Simulation summary

InIrO [No. 147]
functional: DFT-r2SCAN
density: 12.48 g/cm³
energy above competing phases: 125 meV/atom
cohesive energy: 5.07 eV/atom
states at Fermi level: 0.44 per eV per atom

Fe2Ni [No. 164], -1% biaxial strain parallel to (11-20)
functional: DFT-PBEsol
strain normal to the (11-20) plane: 0.605 %

Mn2MoN3 [Cm]
functional: DFT-r2SCAN
bulk modulus: 126 GPa

Ga2GeSe [No. 122]
functional: r2SCAN+SOC
valence split off energy: 0.27 eV
valence spin splitting: 0.00 meV
valence spin splitting coefficient α: 0.09 eV Å
conduction spin splitting: 0.00 meV
conduction spin splitting coefficient α: 0.08 eV Å

In2O4Sr [No. 11]
functional: DFT-HSE06
volume: 15 Å³ per atom
measured: In2O4Sr (Pnma): volume 13.10 Å³/atom (diffraction)

CaNa2O12P4 [No. 125]
functional: DFT-r2SCAN
shear modulus: 44 GPa
Young's modulus: 108 GPa

AlRe2 [No. 139]
functional: DFT-r2SCAN
colour CIELAB (L*): 74
colour CIELAB (a*): 2
colour CIELAB (b*): -3
colour CIELAB (C*): 4

Au2F8Hg [No. 124]
functional: DFT-r2SCAN
mean on site force constant (Hg): 135 N/m
mean on site force constant (Au): 559 N/m
mean on site force constant (F): 143 N/m

SnPO3F [P21/c], electrons
functional: r2SCAN+SOC
highest power factor over relaxation time (300 K): 3.4 ×10¹⁰ W/(m K² s)
highest power factor over relaxation time (600 K): 9.4 ×10¹⁰ W/(m K² s)
highest power factor over relaxation time (900 K): 16 ×10¹⁰ W/(m K² s)

In2Rh3SnY3 [No. 38]
functional: DFT-r2SCAN
electrons per atom (filled shells, Y 4d): 2.0
band centre from the Fermi level (filled shells, Y 4d): -2.36 eV
electrons per atom (filled shells, Rh 4d): 8.5
band centre from the Fermi level (filled shells, Rh 4d): -2.28 eV
electrons per atom (filled shells, In 5s): 1.1
band centre from the Fermi level (filled shells, In 5s): -5.96 eV

Al3BN2Sb2 [Cm]
functional: DFT-HSE06
lowest optical phonon at the zone centre (negative if imaginary): 80.46 cm⁻¹

Ca2HfN4Zr [No. 10], at 300 kelvin
functional: DFT-r2SCAN
lattice thermal conductivity within one 100 nm grain (a): 7.0 W/(m K)
lattice thermal conductivity within one 100 nm grain (b): 8.7 W/(m K)
lattice thermal conductivity within one 100 nm grain (c): 4.0 W/(m K)